We ran DFT-r2SCAN on Mn5FeGe3 (space group P63/mcm) and found that its bulk modulus is 93 GPa. We ran DFT-r2SCAN on YPt6Ga (space group P4/mmm) and found that its bulk modulus is 208 GPa. We ran DFT-r2SCAN on monoclinic Sc3MgO (space group Cm, #8) and found that its bulk modulus is 75 GPa. When monoclinic Cr3Te4 is calculated with r2SCAN+rVV10, the bulk modulus is 57 GPa. In the lab, Cr3Te4 (C2/m) shows a bulk modulus of 43 GPa (powder, synchrotron XRD in diamond anvil cell to 30 GPa).